Computed values

## BN on MoSi2N4
r2SCAN+rVV10 with HSE06 band edges results
remark: this method failed a lab check: barrier for holes
valence band step from the top layer to the bottom layer: 0.730 eV

## beta-W, substitutional Cr (12-fold site), on 1 of 32 sublattice sites
HISS results
N(E) within ~0.4 eV of E$_F$: 0.235 states/eV per atom

## calcite-type ZnCO$_3$, -2% isotropic strain within the (11$\bar{2}$0) plane
DFT (PBEsol) results
lowest zone-centre optic mode frequency (negative when imaginary): 140.1 cm-1
Tr(κ$_L$)/3 at room temperature: 5.820 W/(m K)
κ$_{lat}$ ⊥ c at room temperature: 5.800 W/(m K)
κ$_L$ along the c axis at room temperature: 5.860 W/(m K)
κ$_l$,avg (300 K, no isotope scattering): 5.913 W/(m K)
expt.: ZnCO3 (R-3c): thermal conductivity 3.31 W/(m K) (polycrystal, 99% dense, 308 K, measured on a machined disk), thermal conductivity 3.47 W/(m K) (polycrystal, 308 K, Birch-type apparatus on machined disks)

## tetragonal Nb1 Ti5 Zn4 (#123)
DFT (r2SCAN) results
volume scaling exponent of the magnetic moment: 4.51
incompressibility K: 113 GPa

## SnBiSb2 (P4/mmm)
r2SCAN+rVV10 results
L* (CIELAB colour): 96
CIELAB red-green coordinate a*: 0.00
colour coordinate b*: -1
metric chroma C*$_{ab}$: 1

## Na2Ag2SeTe (P-6m2)
hybrid DFT (HSE06) results
computed lowest direct band-gap energy E$_{dir}$: 0.512 eV
direction-averaged hole mass m$_h$ (harmonic mean): 0.173 mₑ

## cubic Al1 Cu4 Sc1 (#216)
DFT (PBEsol) results
lowest zone-centre optic mode frequency (negative when imaginary): 91.08 cm-1

## tetragonal Rh2 Ta1 Zr1 (#123)
HISS results
N(E) within ~0.2 eV of E$_F$: 0.438 states/eV per atom
mean magnitude of the group velocity on the Fermi surface: 4.335 10⁵ m/s

## MgI$_2$/ZrSe$_3$ heterobilayer
r2SCAN+rVV10 with HSE06 band edges results
remark: this method failed a lab check: barrier for holes
valence band step from the top layer to the bottom layer: 0.965 eV

## Ba2Pd4InSb3 (P-4m2)
DFT (r2SCAN) results
V/N: 24.4 A^3/atom

## tetragonal Fe1 Ga1 Ni1 O4 (#91)
r2SCAN+U results
separation of the two highest valence bands in the VBM spin channel: 0.00 eV

## rhombohedral Ge3 Sn1 Te4 (#160)
hybrid DFT (HSE06) results
computed smallest direct gap: 0.22 eV

## rhombohedral K1 S2 Sm1 (#166)
hybrid DFT (HSE06) results
remark: 4f levels left out
computed VBM–CBM gap: 3.14 eV

## orthorhombic Au1 In1 Pt1 Te3 (#63)
r2SCAN+rVV10 results
main component V$_{zz}$ of the EFG tensor at In: 10.9 ×10²¹ V/m²
quadrupole asymmetry parameter for indium: 0.15
magnitude of the In quadrupole coupling constant: 203 MHz
highest pure quadrupole resonance frequency of indium: 33.7 MHz

## Rh2SbAs (Pmn21)
DFT (r2SCAN) results
Fermi-level density of states: 0.39 per eV per atom

## monoclinic Ag1 O1 Pt3 (#10)
DFT (r2SCAN) results
remark: the magnetic order is undecided
magnetic moment: 0.14 Bohr magnetons per atom

## tetragonal Au4 Bi1 Zn1 (#123)
DFT (r2SCAN) results
Im ε$_{inter}$ at ħω = 3 eV: 7.9
Im ε$_{inter}$ at ħω = 5 eV: 5.2

## K2NiBr5 (P4/mmm)
DFT (r2SCAN) results
Néel transition temperature: 317 K
T$_{ord}$ (mean field): 537 K
spin wave (SW) bandwidth W$_{SW}$: 430 meV
maximum magnon velocity v$_{max}$: 200 km s⁻¹
minimum spin-wave velocity: 110 km s⁻¹

## tetragonal Nb1 Ni2 Si4 Zr1 (#99)
PBEsol+DMFT results
largest persistent d-electron local moment in the paramagnet: 0.125 Bohr magnetons
largest equal-time local magnetic moment of any d shell: 1.721 Bohr magnetons
quasiparticle mass enhancement: 1.200

## cubic In1 Li1 S1 Se1 (#216)
hybrid DFT (HSE06) results
computed smallest direct gap: 1.97 eV

## triclinic O20 V5 W3 (#1), neutral vacant O site, under O-rich growth conditions, 1a site at x = 0.41, y = 0.01, z = 0.99
r2SCAN+U results
change in total magnetic moment: 2 Bohr magnetons

## PtCu3Au2 (Cmmm)
DFT (r2SCAN) results
Im ε$_{inter}$ at ħω = 3 eV: 9.3
Im ε$_{inter}$ at ħω = 5 eV: 5.4

## orthorhombic Cu1 In1 Ni1 (#38)
DFT (r2SCAN) results
E$_f$: -0.04 eV/atom

## trigonal Ca1 Mn2 P2 (#164), -1.5% [0001] uniaxial strain
HISS results
magnetic moment: 2.00 Bohr magnetons per atom

## orthorhombic Ca5 Ga2 N4 (#64), temp. 600 K
DFT (r2SCAN) results
force from third-order IFCs as % of that from second-order IFCs at classical thermal displacements: 28
percent of heat-carrying phonon scattering due to four-phonon processes: 12
coherences' conductivity κ$_C$ as a percentage of total lattice thermal conductivity: 16

## V2C (Pbcn)
DFT (r2SCAN) results
N_3d(E$_F$) of V in states/(eV·V atom): 0.64
N_2p(E$_F$) of C in states/(eV·C atom): 0.036

## Ti2Ru4Ni2Al3Si (I4mm), -2% biaxial strain in the (001) plane
PET-OMat-S (machine-learned potential) results
strain energy: 13.42 meV/atom
direction-averaged in-plane stress σ$_{ip}$ (positive for tension): -8.070 GPa

## monoclinic F8 Ra1 Sc2 (#12)
Boltzmann equation in r2SCAN results
r2SCAN BTE coherent share of κ$_{lat}$ at room temperature: 23.00 %
κ$_{ph}$ anisotropy ratio (max/min, 300 K, r2SCAN-BTE): 1.41
lattice thermal conductivity along the least conductive direction at room temperature (BTE, r2SCAN): 2.12 W/(m K)
r2SCAN BTE mode-averaged phonon linewidth normalized by frequency at room temperature: 4.90 %
average lattice thermal conductivity at room temperature (r2SCAN): 2.56 W/(m K)

## orthorhombic Mg6 Pd5 Sn1 (#71)
DFT (r2SCAN) results
resistivity × MFP, worst axis: 13.9 ×10⁻¹⁶ Ω m²

## CaAg2ZrF8 (I-4), (100) surface, ending in F over F and 2 F, from the bulk band edges
hybrid DFT (HSE06) results
surface electron affinity χ: 3.00 eV

## heterosite FePO$_4$, (110) surface plane, terminated by a half layer of O, with Fe, a half layer of O and P beneath, from the bulk band edges
r2SCAN+U results
surface electron affinity χ: 5.78 eV

## cubic Ba2 O6 Te1 Zn1 (#225)
DFT (r2SCAN) results
electronic dielectric constant: 4.26
minimum optical phonon frequency at q = 0: 125 cm-1
highest optical phonon frequency for q → 0 including the nonanalytic term: 704 cm-1